Compound & Symmetry & System & Theory & Result & lab value \\
\hline
orthorhombic Ag2Te2O5 & Ima2 & - & r2SCAN+rVV10 & electron effective mass along [100] 0.38 m0; electron mass parallel to the b-axis 0.72 m0; electron effective mass me* along the c direction 2.3 m0 & - \\
hexagonal CaAs & P-62m & - & HSE06 & calculated Eg 0.37 eV & - \\
hexagonal YbAuSb & P6_3mc & - & r2SCAN & first moment of the normalized phonon density of states 86 cm-1; Debye temperature θD from the average phonon frequency 164 K; widest phononic band gap 13 cm-1; zero-point energy 15.9 meV per atom; heat capacity per unit mass at constant volume and 298 K 0.150 J g⁻¹ K⁻¹ & - \\
orthorhombic Hg4CdSe2Te3 & Imm2 & +0.5% biaxial strain in the (010) plane & HSE06 & calculated Eg 0.00 eV & - \\
cubic Cs2TlLuF6 & Fm-3m & - & r2SCAN shifted to the HSE06 gap+SOC & long-wavelength refractive index 1.59; high-frequency dielectric constant 2.54; optical constant n at 589 nm 1.61; Abbe coefficient 44; photon energy at which the direct absorption coefficient reaches 1 μm⁻¹ 5.74 eV; calculated E_onset − Eg 0.10 eV & - \\
CaCu3Mn2Ti2O12 & Im-3 & random alloy & HSE06 & calculated Eg 1.58 eV & - \\
wurtz-stannite Cu2ZnSiS4 & - & at 5 GPa & r2SCAN & mean atomic volume 17.0 Å^3/atom & Cu2ZnSiS4 (Pmn21) at ambient pressure: volume = 18.26 Å³/atom (296 K, diffraction) \\
CrFe14Si & Cmmm & - & r2SCAN & EFG tensor eigenvalue Vzz for Cr -1.69 ×10²¹ V/m²; chromium electric field gradient (EFG) asymmetry parameter 0.57; Cr quadrupolar coupling magnitude 6.12 MHz; highest zero-field quadrupole resonance frequency of the Cr nuclei 3.22 MHz; EFG tensor eigenvalue Vzz for Si -0.20 ×10²¹ V/m²; silicon electric field gradient (EFG) asymmetry parameter 0.41 & - \\
orthorhombic ZrSn3O8 & Pmmm & - & PBE0 & calculated direct band gap 4.096 eV & - \\
orthorhombic K2Cu(CO3)2 & Fdd2 & - & r2SCAN+U & mean atomic volume 14.0 Å^3/atom & volume = 14.11 Å³/atom (diffraction) \\
monoclinic WNi4Pt3 & C2/m & - & r2SCAN & normalized volume derivative of the magnetic moment, (V/M)(dM/dV) 6.45; K 252 GPa & - \\
orthorhombic CdZn2TeSe2 & Cmc2_1 & - & HSE06 & calculated Eg 2.04 eV & - \\
monolayer gallium(II) sulfide stacked on monolayer Mo0.75W0.25Se2 & - & - & r2SCAN+rVV10 with HSE06 band edges & conduction band discontinuity ΔEc (positive if higher in GaS) 0.236 eV & - \\
cubic SrB6 & Pm-3m & - & rVV10 & formation energy per atom -0.48 eV atom⁻¹ & formation enthalpy = -50.4 kcal/mol (298 K) \\
monoclinic USb2O6 & C2/m & at 300 K & r2SCAN+rVV10 & cubic anharmonicity of the forces at classical thermal amplitudes as a percentage of the harmonic term 16; percentage contribution of four-phonon processes to the scattering of heat-carrying phonons 8; tunnelling contribution as a percentage of thermal conductivity 7 & - \\
monoclinic Co3Rh2Ir4 & C2/m & 193Ir Mössbauer spectrum & r2SCAN & ⟨δ⟩ relative to Ir metal 0.59 mm/s & - \\
SrIn2GeSi & P3m1 & - & r2SCAN & calculated Eg 0.00 eV & - \\
cubic NiLiAs & F-43m & - & WC & calculated Eg 0.00 eV & - \\
orthorhombic HfRhPtCu & Pmmm & - & r2SCAN & bulk modulus B 214 GPa & - \\
triclinic Na4Cu(P3O9)2·4H2O & P-1 & - & r2SCAN & hull distance 25 meV per atom; cohesive energy Ec 4.59 eV atom⁻¹; ρ_calc 2.62 g/cm³ & - \\
monoclinic Mo2WIr3AlGe2 & Pm & - & PBEsol & formation energy per atom -0.08 eV atom⁻¹ & - \\
orthorhombic Sc2Ir2Al & Immm & - & PBEsol & bulk modulus B 154 GPa & - \\
hexagonal Ti4AlGeC2 & P-6m2 & - & rVV10 & formation energy per atom -0.74 eV atom⁻¹ & - \\
monoclinic Nb2CoP & P2_1/m & - & r2SCAN & Nb 4d partial density of states at the Fermi level per eV per Nb atom 0.55; Co 3d partial density of states at the Fermi level per eV per Co atom 0.80; P 3p partial density of states at the Fermi level per eV per P atom 0.082 & - \\
rhombohedral AuAlS2 & R-3m & - & r2SCAN & average longitudinal optical (LO) phonon energy 51 meV & - \\
molybdenum ditelluride (0001) (P6_3/mmc)/yttrium oxyorthogermanate (10-1) (C2/c) interface & - & - & r2SCAN+rVV10 with HSE06 band edges & valence band discontinuity ΔEv (positive if higher in MoTe2) 2.60 eV; conduction band discontinuity ΔEc (positive if higher in MoTe2) -2.06 eV & - \\
triclinic Co2Ti3V(PO4)6 & P1 & - & r2SCAN+U & hull distance 16 meV per atom; ρ_calc 3.35 g/cm³ & - \\
Sc2InS & R3m & - & r2SCAN & N(EF) 0.46 per eV per atom & - \\
rhombohedral Ba4CoI2O12 & R-3m & - & r2SCAN & absolute local spin moment on Co including SOC 2.56 μB & - \\
Mg4Ag3Au2 & C2/m & - & r2SCAN & mean atomic volume 17.7 Å^3/atom & - \\
rhombohedral Zr3Ni4 & R-3 & - & r2SCAN & interband ε2 at 3 eV 16; interband ε2 at 5 eV 9.0 & - \\
MoTeSe & P-3m1 & - & r2SCAN+rVV10 & mean Bader basin volume V_Bader of Mo 15.0 Å3; mean Bader basin volume V_Bader of Te 29.0 Å3; mean Bader basin volume V_Bader of Se 25.3 Å3 & - \\